DFT-r2SCAN run on NaLa10Ni2Ru8Si8O in Amm2 finished: enthalpy of formation = -0.87 eV per atom
DFT-r2SCAN run on Nb13Ru3 in #38 finished: enthalpy of formation = -0.17 eV per atom
r2SCAN+rVV10 run on Tl3CdPu2S6 in #12 finished: enthalpy of formation = -1.20 eV per atom
revTPSS run on Mo2S3 in #11 finished: enthalpy of formation = -0.73 eV per atom; vs measured: formation enthalpy -407 kJ/mol (298 K)
DFT (LDA) run on ordered Mg0.5Zn0.375Cd0.125S in #5 finished: enthalpy of formation = -1.18 eV per atom
DFT-r2SCAN run on Rh3Cu5 in R-3m finished: enthalpy of formation = 0.05 eV per atom
r2SCAN+rVV10 run on C9H12BNO4 in #4 finished: enthalpy of formation = -0.51 eV per atom
DFT-r2SCAN run on AgNbF6 in P42/mcm finished: enthalpy of formation = -2.86 eV per atom
DFT-r2SCAN run on ScZr2TiCo2 in #72 finished: enthalpy of formation = -0.10 eV per atom
DFT-r2SCAN run on La3SmInSbAs3 in #129 finished: enthalpy of formation = -1.53 eV per atom
DFT-r2SCAN run on MoMnCrO6 in #149 (remark: not the ground state) finished: enthalpy of formation = -2.16 eV per atom
r2SCANh run on MnScCr2Te6 in #162 finished: enthalpy of formation = -0.74 eV per atom
DFT-r2SCAN run on Sc6WTe2 in #189 finished: enthalpy of formation = -0.59 eV per atom
DFT-r2SCAN run on Ca2AuGa5 in #63 finished: enthalpy of formation = -0.55 eV per atom
DFT-r2SCAN run on BiAsO4 in Cmcm finished: enthalpy of formation = -1.42 eV per atom; vs measured: BiAsO4 (phase not stated): formation enthalpy -795.21 kJ/mol (298.15 K)
DFT-r2SCAN run on La4PtAg in #216 finished: enthalpy of formation = -0.54 eV per atom